| formula | space group | theory | result | lab value |
|---|---|---|---|---|
| FeB<sub>4</sub> | P6<sub>3</sub>/mmc | r²SCAN | relative change in magnetic moment per unit volumetric strain, (dM/M)/(dV/V) 4.20; bulk modulus B 242 GPa | FeB4 (orthorhombic Pnnm): bulk modulus 252 GPa (300 K, single crystal X-ray diffraction in diamond anvil cell) |
| Sr<sub>2</sub>CuAuO<sub>4</sub> | P4/mmm | GGA-PBEsol | density of states within about 0.2 eV of the Fermi energy 0.819 states/eV per atom; spin polarization near the Fermi level -14.42 %; Voigt–Reuss–Hill shear modulus 33.29 GPa; Hill Young's modulus E<sub>H</sub> 88.67 GPa; elastic modulus C<sub>11</sub> 181.6 GPa; elastic modulus C<sub>12</sub> 41.90 GPa | - |